Calculated properties

1. AlTiTaO6 (P42nm): HSE06 electronic permittivity 4.74, refractive index 2.18, birefringence 0.134, reflectance below the gap 0.137, electronic polarisability 12.3 Å³ per formula unit
2. cobalt chromium sulfide Co2CrS4 (Imma, No. 74): HSE06 electronic permittivity 9.65, refractive index 3.11, birefringence 0.145, reflectance below the gap 0.263, electronic polarisability 20.2 Å³ per formula unit
3. Ca2Sb2O2Se3 (C2/m): r2SCAN electronic permittivity 11.4, ionic permittivity 158, refractive index 3.37, birefringence 1.641, reflectance below the gap 0.295, electronic polarisability 36.8 Å³ per formula unit
4. Rb2P2S6 (Immm, No. 71): HSE06 electronic permittivity 3.70, refractive index 1.92, birefringence 0.218, reflectance below the gap 0.100, electronic polarisability 30.2 Å³ per formula unit
5. Cu2FeCrO4 (P-3m1): r2SCAN+U and HSE06 electronic permittivity 5.92, ionic permittivity 4.92, refractive index 2.43, birefringence 0.231, reflectance below the gap 0.174, electronic polarisability 13.3 Å³ per formula unit
6. Ba2La2ZnW2O12 (R-3): r2SCAN electronic permittivity 4.59, ionic permittivity 22.1, refractive index 2.14, birefringence 0.117, reflectance below the gap 0.132, electronic polarisability 33.5 Å³ per formula unit
7. MnSbSe2Br (Pnma, No. 62): HSE06 electronic permittivity 8.60, refractive index 2.93, birefringence 0.566, reflectance below the gap 0.242, electronic polarisability 21.5 Å³ per formula unit
8. double perovskite IrCeSr2O6: PBEsol+U electronic permittivity 8.95, ionic permittivity 12.8, refractive index 2.99, birefringence 0.330, reflectance below the gap 0.249, electronic polarisability 24.1 Å³ per formula unit
9. BaCa2Ti2O7 (I4/mmm): HSE06 electronic permittivity 4.56, refractive index 2.14, birefringence 0.010, reflectance below the gap 0.131, electronic polarisability 19.6 Å³ per formula unit
10. Cs2PoBr6 (Fm-3m, No. 225): r2SCAN and r2SCAN+rVV10 electronic permittivity 3.78, ionic permittivity 3.08, refractive index 1.94, birefringence 0.000, reflectance below the gap 0.103, electronic polarisability 37.7 Å³ per formula unit
11. lanthanum nickel aluminum sulfide La3NiAlS7 (P63, No. 173): r2SCAN and HSE06 electronic permittivity 6.13, ionic permittivity 9.99, refractive index 2.48, birefringence 0.018, reflectance below the gap 0.180, electronic polarisability 41.1 Å³ per formula unit
12. calcium manganese titanium oxide Ca2MnTiO6 (I4/m, No. 87): HSE06 electronic permittivity 5.71, refractive index 2.39, birefringence 0.012, reflectance below the gap 0.168, electronic polarisability 15.7 Å³ per formula unit
13. lutetium pyrosilicate (P43212, No. 96): r2SCAN electronic permittivity 3.29, ionic permittivity 6.15, refractive index 1.81, birefringence 0.014, reflectance below the gap 0.084, electronic polarisability 13.3 Å³ per formula unit [expt.: Lu2Si2O7 (C2/m): refractive index = 1.74 (Ce-doped)]
14. CoCaSi2O6 pyroxene: r2SCAN+U and HSE06 electronic permittivity 3.01, ionic permittivity 5.35, refractive index 1.73, birefringence 0.033, reflectance below the gap 0.072, electronic polarisability 10.6 Å³ per formula unit
15. ZnSr2AsP (Cmc21, No. 36): HSE06 electronic permittivity 8.26, refractive index 2.87, birefringence 0.070, reflectance below the gap 0.234, electronic polarisability 21.8 Å³ per formula unit
16. bismuth gallium aluminum oxide BiGaAl2O6 (C2/c, No. 15): HSE06 electronic permittivity 3.66, refractive index 1.91, birefringence 0.159, reflectance below the gap 0.098, electronic polarisability 14.1 Å³ per formula unit
17. InLa2SbO7 (Imma, No. 74): r2SCAN electronic permittivity 4.18, ionic permittivity 13.0, refractive index 2.05, birefringence 0.007, reflectance below the gap 0.118, electronic polarisability 19.1 Å³ per formula unit
18. IrSbS (Pca21, No. 29): HSE06 electronic permittivity 13.0, refractive index 3.61, birefringence 0.037, reflectance below the gap 0.320, electronic polarisability 10.7 Å³ per formula unit
19. barium hafnium titanium oxide Ba6Hf5TiO18 (C2/m, No. 12): r2SCAN electronic permittivity 4.56, lowest optical vibration 85 cm⁻¹, highest vibration at Γ, with the longitudinal shift 803 cm⁻¹
20. TaBiOF6 (Aem2, No. 39): r2SCANh electronic permittivity 2.78, lowest optical vibration at Γ 26 cm⁻¹, highest vibration at Γ, with the longitudinal shift 986 cm⁻¹
21. bismuth rhodium fluoride BiRhF6 (R-3, No. 148): HSE06 electronic permittivity 3.03, refractive index 1.74, birefringence 0.062, reflectance below the gap 0.073, electronic polarisability 11.3 Å³ per formula unit
22. terbium arsenate (I41/amd, No. 141): HSE06 electronic permittivity 3.22, refractive index 1.79, birefringence 0.110, reflectance below the gap 0.081, electronic polarisability 8.05 Å³ per formula unit
23. cesium manganese bromide (P63/mmc, No. 194): HSE06 electronic permittivity 3.25, refractive index 1.80, birefringence 0.050, reflectance below the gap 0.082, electronic polarisability 16.3 Å³ per formula unit
24. calcium hafnate (R-3, No. 148): r2SCAN electronic permittivity 3.69, ionic permittivity 9.34, refractive index 1.92, birefringence 0.106, reflectance below the gap 0.100, electronic polarisability 7.62 Å³ per formula unit
25. Ag2CuAsO4 (P1): HSE06 electronic permittivity 4.58, refractive index 2.14, birefringence 0.086, reflectance below the gap 0.132, electronic polarisability 14.0 Å³ per formula unit
26. barium hexafluorostannate (R-3, No. 148): HSE06 electronic permittivity 2.26, refractive index 1.50, birefringence 0.028, reflectance below the gap 0.041, electronic polarisability 8.28 Å³ per formula unit
27. Ga2Te2Se (Cc): r2SCAN and r2SCAN+rVV10 electronic permittivity 8.19, ionic permittivity 3.40, refractive index 2.86, birefringence 0.130, reflectance below the gap 0.232, electronic polarisability 24.8 Å³ per formula unit
28. V(BF4)F (C2/c): HSE06 electronic permittivity 1.91, refractive index 1.38, birefringence 0.043, reflectance below the gap 0.026, electronic polarisability 5.12 Å³ per formula unit
29. vanadium dioxide (Pnma, No. 62): r2SCAN+U and HSE06 electronic permittivity 4.11, ionic permittivity 3.16, refractive index 2.03, birefringence 0.145, reflectance below the gap 0.115, electronic polarisability 5.54 Å³ per formula unit [expt.: VO2 (P21/c): electronic permittivity = 12 (295 K, infrared micro-transmission), refractive index = 2.51 (at 630 nm)]
30. OsK2O2Cl4 (I4/mmm, No. 139): r2SCAN (remark: has imaginary modes) electronic permittivity 2.89, refractive index 1.70, birefringence 0.086, reflectance below the gap 0.067, electronic polarisability 19.7 Å³ per formula unit, highest polar longitudinal frequency 911 cm-1 [expt.: refractive index = 1.757 (tetragonal, single crystal, at 589.3 nm, in the basal plane)]
31. gahnite (zinc aluminate): PBE+D3 electronic permittivity 3.45
32. NiB2S4O16 (C2/c, No. 15): r2SCAN+U and HSE06 electronic permittivity 2.46, ionic permittivity 2.23, refractive index 1.57, birefringence 0.026, reflectance below the gap 0.049, electronic polarisability 21.1 Å³ per formula unit